Computed values

compound  space group  measured  method  remark  E_f [eV/atom]
V4N3  Pbam  -  DFT-r2SCAN  -  -1.09
Ba2MnAs2  Ibam  -  r²SCAN+rVV10  -  -1.19
EuBiW₂O₉  Pnma  -  HSEsol  -  -2.25
CdCl2-type NiI2  R-3m  formation enthalpy = -96.4 kJ/mol (at 298 K, from a review of thermodynamic data)  r²SCAN+U+rVV10  -  -0.28
KCoAlCl₆  C2  -  r²SCAN+U+rVV10  -  -1.64
ZrSnO4  I41md  -  DFT-PBEsol  -  -2.56
CrNi5  F-43m  -  SevenNet-0 (machine-learned potential)  not the ground state  0.16
Zr₄HfCrN₆  C2/m  -  DFT-r2SCAN  -  -1.48
LaRu2Zn2C  P4/mmm  -  DFT-HSE06  -  -0.36
PbSeS  P4/mbm  -  SevenNet-l3i5 (machine-learned potential)  -  -0.31
Ba₇Al₄Sb₉  Pmmn  -  r²SCAN+rVV10  -  -0.99
LiLuTe₂  R3̄m  -  r²SCAN+SOC  doubtful: it includes the strain energy of another functional's geometry  -1.45
Sn₂SiSe₄  Cm  -  r²SCAN+rVV10  -  -0.41
C₁₅H₁₇NO  P2₁  -  r²SCAN+rVV10  -  -0.04
Sr₂Ni₄SnGe₃  P4̄m2  -  DFT-r2SCAN  -  -0.45
CoCuSn6  R-3  -  DFT-r2SCAN  -  0.20
Hf11Co4Al9  Cmmm  -  DFT-r2SCAN  -  -0.46
SrLa₂Se₄  I4̄2d  -  DFT-r2SCAN  -  -2.36
Y₃Mn₂C₆  P6₃/m  -  DFT-r2SCAN  -  -0.36
spessartine (Mn₃Al₂Si₃O₁₂)  -  formation enthalpy = -2.9505 eV/atom (spessartine, 298 K)  MS2  -  -2.55
Y₂IrB₆  Pbam  -  DFT-r2SCAN  -  -0.69
IrRhCdAl  F4̄3m  -  LDA+SOC  -  -0.40
KI  Fm3̄m  formation enthalpy = -327.9 kJ/mol (298 K)  DFT-PBEsol  -  -1.47
LaY₂In₃  P4/mmm  -  DFT-r2SCAN  -  -0.64
In2GaAlN4  I-4  -  DFT (LDA)  doubtful: it includes the strain energy of another functional's geometry  -0.70
Cs2BaCeF8  I-4m2  -  DFT-r2SCAN  -  -3.73
Ag₂MnPuO₆  R3̄  -  DFT-r2SCAN  -  -1.64
Mg₈In  C2/m  -  DFT-r2SCAN  -  -0.04
SC16 GaAs  Pa-3  GaAs (F-43m): formation enthalpy = -71 kJ/mol (298 K)  DFT-HSE06  -  -0.30
CdPb₂S₃  Immm  -  optPBE-vdW  doubtful: it includes the strain energy of another functional's geometry  -0.66
CrNiPt₃  Cmcm  -  DFT-r2SCAN  -  -0.27
Rb₄NaGeO₃(NH)(NH₂)  P1̄  -  DFT-r2SCAN  -  -1.04